α-Gd2NCl3, (010) slab, 0.5 Cl (out of NCl) termination above Gd, Cl, NCl0.5 (out of NCl) and Cl by r²SCAN => outer atoms move out from slab middle (Cl) -0.21 Å
P-43m Cu3NbSe4(100) on Pnnm RuP2(101) by r2SCAN+rVV10 with HSE06 band edges => valence offset (film less substrate) -0.42 eV, conduction offset (film less substrate) 0.68 eV
Al5PtCo2 (I4/mmm) by HSE (remark: without LO-TO splitting) => highest zone-center phonon frequency 390 cm⁻¹
WMo2BC (Cmcm), no spin by r²SCAN => density 11.40 g/cm³, cohesive energy 6.83 eV/atom, states at Fermi level 0.42 per eV per atom
ZrTi2SnSe8, freestanding sheet by r²SCAN => lattice constant a 6.443 Å, lattice constant b 7.429 Å, height between the outermost atoms 3.129 Å
TaGeAs (P3212) by HSE => longitudinal speed of sound in a polycrystal 4.940 km/s, transverse speed of sound in a polycrystal 2.746 km/s, elastic Debye temperature 359.4 K
Fr2BaCl4 (I4/mmm), on the lattice of Fr2PbCl4 by HISS => computed band gap 6.4 eV
Mg2Ga2SeS4 (P-3m1), F-on-S substitution, site 2d at 1/3 2/3 0.81 by r2SCAN+rVV10 with HSE06 band edges => transition level above valence band (0/-1) 0.81 eV, transition level below conduction band (0/-1) 0.53 eV
Ag2HgCl4 (I-4) by r2SCAN + spin-orbit coupling => valence spin splitting 0.00 meV, conduction spin splitting 0.00 meV, conduction spin splitting coefficient α 0.09 eV Å
Heusler YAu2In, (111) slab, half a plane of In termination above Au by r²SCAN => outer atoms move out from slab middle (In) -0.26 Å
Ca5CdPb3 (P63/mcm) by r²SCAN => states at the Fermi level per eV per atom of its element (Ca 3d) 0.49, states at the Fermi level per eV per atom of its element (Cd 4d) 0.013, states at the Fermi level per eV per atom of its element (Pb 6s) 0.008, states at the Fermi level per eV per atom of its element (Pb 6p) 1.01
La7Ni2Te2 (Imm2) by r²SCAN => resistivity times mean free path along worst axis 58.2 ×10⁻¹⁶ Ω m², spin polarisation of current 1 %
V2Fe (P-3m1) by GGA-PBEsol => formation energy -0.2 eV per atom
Ba8Ta7WO16N8 (P4mm) by r2SCANh => density 8.57 g/cm³, energy above competing phases 54 meV/atom
KLiI2Br6 (P1) by r2SCAN+rVV10 => mean Bader basin volume (K) 21.9 Å³, mean Bader basin volume (Li) 4.2 Å³, mean Bader basin volume (I) 35.6 Å³, mean Bader basin volume (Br) 39.2 Å³
ordered In0.875Al0.125Sb (Amm2) by r²SCAN => formation energy -0.2 eV per atom
ThMnCo4 (Cmmm) by r²SCAN => density 9.64 g/cm³, energy above competing phases 41 meV/atom, cohesive energy 4.75 eV/atom, states at Fermi level 0.67 per eV per atom
SrO6Br2 (C2/c) by r²SCAN (remark: doubtful: two programs disagree under PBEsol) => mean electron effective mass 1.32 electron masses
AuSn2In (I-4m2), on the lattice of AuAg2In by LAK => computed band gap 0.0 eV
spinel Sn3N4 (Fd-3m) by HSE => lattice constant a 8.998 Å [lab value: a = 9.014 Å (powder X-ray diffraction)]
K2CdP2O7 (C2/c) by r²SCAN => mean Bader charge (K) 0.88 e, mean Bader charge (Cd) 1.47 e, mean Bader charge (P) 3.85 e, mean Bader charge (O) -1.56 e
Hf2TiO6 (P42/mnm), holes by HSE06 + spin-orbit coupling => Seebeck coefficient at 600 K (doping 1e+18 per cm³) 668 μV/K, Seebeck coefficient at 600 K (doping 1e+19 per cm³) 470 μV/K, Seebeck coefficient at 600 K (doping 1e+20 per cm³) 275 μV/K, Seebeck coefficient at 600 K (doping 1e+21 per cm³) 105 μV/K
EuAuAs (P63/mmc) by r²SCAN (remark: metallic, and in good metals electrons carry most of the heat) => bulk over shear modulus 1.97, longitudinal sound speed 3.37 km/s, transverse sound speed 1.85 km/s, mean sound speed 2.06 km/s, Debye temperature 214 K, minimum lattice thermal conductivity 0.48 W/(m K)
ordered MgTe0.5Se0.5 (I-42d), at 300 K by r2SCAN+rVV10 => frequency below which heat is carried (50%) 38 cm-1, frequency below which heat is carried (90%) 84 cm-1